First-principles data

indium orthotantalate (InTaO4) in No. 65 by r2SCAN -> E_form -2.6 eV/atom
CaCu3 in R-3m by PET-OMat-S (machine-learned potential) -> E_form -0.1 eV/atom
ReInSr2N4 in No. 2 by r2SCAN -> E_form -0.8 eV/atom
filled skutterudite CeFe4P12 in Im-3 by MS2 -> E_form -0.6 eV/atom
SrxRu1−xO (x = 0.969) in No. 225, statistically disordered mixed crystal by r2SCAN -> E_form -2.9 eV/atom
GaAl2Ag3Se6 in No. 157 by PET-OMat-S (machine-learned potential) -> E_form -0.4 eV/atom
Al6CuNiPt2 in No. 156 by vdW-DF2 (remark: doubtful: it includes the strain energy of another functional's geometry) -> E_form -0.7 eV/atom
AlBiO3 in No. 167 by HSE06 -> E_form -2.1 eV/atom
MnCa2I6 in No. 162 by rVV10 -> E_form -1.6 eV/atom
Y3Ni2Si2 in Immm by r2SCAN -> E_form -0.7 eV/atom
γ′-tetracobalt nitride by r2SCAN -> E_form 0.1 eV/atom
Sn2Ir5 in No. 123 by optB86b-vdW -> E_form 0.2 eV/atom
Mo3Ir2O12 in No. 60 by r2SCAN+U -> E_form -1.6 eV/atom
ZrCeCa2P4 in No. 10 by r2SCAN -> E_form -1.5 eV/atom
tetragonal dimolybdenum nitride by B3LYP -> E_form -0.2 eV/atom [expt.: formation enthalpy -81.9 kJ/mol (at 298 K, by combustion calorimetry)]
Zn2CdCl6 in No. 15 by r2SCAN+rVV10 -> E_form -1.4 eV/atom
TaPd9In2 in P4/mmm by r2SCAN -> E_form -0.5 eV/atom
SnRu2P in No. 59 by r2SCAN -> E_form -0.4 eV/atom
Na3Li(SO4)2·6H2O in No. 161 by vdW-DF-cx -> E_form -1.4 eV/atom
C18H30O24Zn3 in No. 5 by r2SCAN+rVV10 -> E_form -0.9 eV/atom
ordered Ba0.5Sr0.25Ca0.25 in No. 65 by rSCAN (remark: doubtful: it includes the strain energy of another functional's geometry) -> E_form 0.0 eV/atom
fluorite-type Sn2Pt in No. 225 by LDA -> E_form -0.5 eV/atom
ordered Sr0.5Ca0.5MgAu2 in No. 166 by r2SCAN -> E_form -0.7 eV/atom
ordered Mg0.2Zn0.8S0.8Se0.2 in No. 160 by r2SCAN+D3(BJ) (remark: doubtful: it includes the strain energy of another functional's geometry) -> E_form -1.1 eV/atom
Hf3ZrN in Cm by r2SCAN -> E_form -0.8 eV/atom
VB3 in No. 166 by r2SCAN -> E_form -0.5 eV/atom
Al3Sc2Si2 in No. 12 by PBEsol -> E_form -0.6 eV/atom
LaSiBO5 stillwellite in No. 144 by r2SCAN -> E_form -3.2 eV/atom
CoP2 in P21/c by r2SCAN -> E_form -0.5 eV/atom
Ga2LiAsTe2 in No. 119 by r2SCAN+rVV10 -> E_form -0.6 eV/atom
Ba2GaGeP in P21/m by r2SCAN -> E_form -0.9 eV/atom
Ta2Ti in No. 164 by r2SCAN+D4 -> E_form 0.1 eV/atom